Computed values

- cubic PtBi$_2$: PBEsol with the coupling to phonons Sommerfeld coefficient γ 2.60 mJ/(mol K²); vs expt.: Sommerfeld coefficient 2.001 mJ/(mol K²) (by relaxation calorimetry, on a single crystal)